DFT results

| Crystal | Space group | Case | Theory | Remark | Result | experimental value |
|---|---|---|---|---|---|---|
| 3R-GaCuO2 | - | - | r²SCAN | - | electron effective mass for density of states calculations 0.50 m_0; m*e along the lightest axis 0.40 m_0; maximum directional electron effective mass 0.57 m_0; CB to CB+1 separation ΔE at the CBM k-point 4.21 eV; DOS effective mass md* for holes 14.13 m_0; minimum eigenvalue of the hole effective-mass tensor 1.60 m_0 | - |
| Pb4S2SeTe | Cm | - | LDA | doubtful: it includes the strain energy of another functional's geometry | E_f -0.5 eV atom⁻¹ | - |
| hexagonal AlTi3 | #194 | - | PBE | - | volume 17 Å3/atom | volume = 16.72 Å³/atom (300 K, diffraction) |
| monoclinic HfMgSi2O7 | #5 | - | HSEsol | - | computed largest eigenvalue gap in the neighborhood of the Fermi level 6.458 eV; computed energy of the lowest unoccupied state relative to the highest occupied state 6.458 eV | - |
| rhombohedral CoO2H | #166 | non-spin-polarized | r²SCAN | - | ρ 5.05 g/cm3; cohesive energy Ec 4.43 eV atom⁻¹ | CoO2H (heterogenite, R-3m): density = 4.931 g/cm³ (calculated from X-ray cell) |
| Li4IrO5 | I4/m | - | PBE | - | E_f -1.5 eV atom⁻¹ | - |
| NdIrPt2Be2 | Pmma | - | r2SCAN+rVV10 | - | E_f -0.9 eV atom⁻¹ | - |
| Li2FeCrO4 | P2/c | - | PBE | - | E_f -1.8 eV atom⁻¹ | - |
| hexagonal GaBa2SiC6 | #187 | wavelength: 800, thickness: 10 | PBEsol | - | smallest principal value of ħω_p 1.82 eV; reflectivity R(λ = 800 nm) 50 %; localized surface plasmon resonance quality factor −ε1/ε2 at 800 nm 0.22; L* value 69; CIELAB a* 0.00; b* color value (+ yellow, − blue) -4 | - |
| Ti2Pd3Pt3 | R-3m | - | r2SCAN, from the Fermi surface | - | mean plasma frequency 2.52 eV | - |
| tetragonal Ir2RbSb2 | #139 | - | PBEsol with the coupling to phonons | - | γ 5.76 mJ/(mol K²) | - |
| tetragonal W2RhTa | #123 | - | PBEsol | - | minimum optical phonon frequency ω_min at the Γ point (imaginary modes negative) 104.3 1/cm | - |